We ran PBE+D3(BJ) on wurtzite aluminum nitride (P6_3mc) (+1% equibiaxial strain in (10-10), other strain components zero) and found that its hole mass (harmonic mean over directions) is 0.656 m_e, its energy relative to the unstrained cell is 2.975 meV/atom and its mean in-plane stress, positive in tension is 4.502 GPa. We ran DFT-PBE on orthorhombic zirconium titanate (Pmmm) and found that its volume is 11.9 Å³ per atom. We ran DFT-PBE on rhombohedral Rb3AuTe2 (R-3c) and found that its energy of formation is -0.89 eV per atom. When tetragonal Y2Os (I4/mmm) is calculated with DFT-PBEsol, the phonon-limited resistivity at 300 K along the best direction is 8.96 μΩ cm, the ratio of the highest to the lowest resistivity by direction is 1.31 and the resistivity at 300 K of a square wire 8 nm wide is 25.9 μΩ cm. We ran DFT-PBEsol on cubic K2TlSbS3 (P2_13) and found that its net moment is 0.00 μB per atom. We ran DFT-PBEsol on tetragonal Li2FeTe2 (P-4m2) (remark: not the ground state) and found that its net moment is 0.79 μB per atom. When Li2GeVO5 (P4/nmm) is calculated with DFT-PBEsol, the density is 3.79 g/cm³. When 3C-SiC (F-43m) (+2% uniaxial strain along [110], other dimensions held) is calculated with PBE0, the calculated band gap is 2.85 eV. In experiments on unstrained SiC (3C, F-43m), the band gap is 2.36 eV (300 K). We ran r2SCAN+rVV10 on the (110) tetragonal Be2TeSe surface (I-42d) and found that its surface semilocal ionisation energy is 5.69 eV and its surface semilocal electron affinity is 3.24 eV. When rutile-type silica is calculated with DFT-PBE, the calculated band gap is 5.14 eV. As measured, it has an optical gap of 8.75 eV (single crystal, 290 K, optical absorption threshold). We ran PET-OMat-S+D3(BJ) (machine-learned potential) on a 2D sheet of trigonal Ga2TeSe (P3m1) (thickness of 2 layers) and found that its cleavage energy is 0.35 J/m². We ran DFT (r2SCAN) on CdPoF6 (R-3) and found that its volume is 16.9 Å³ per atom.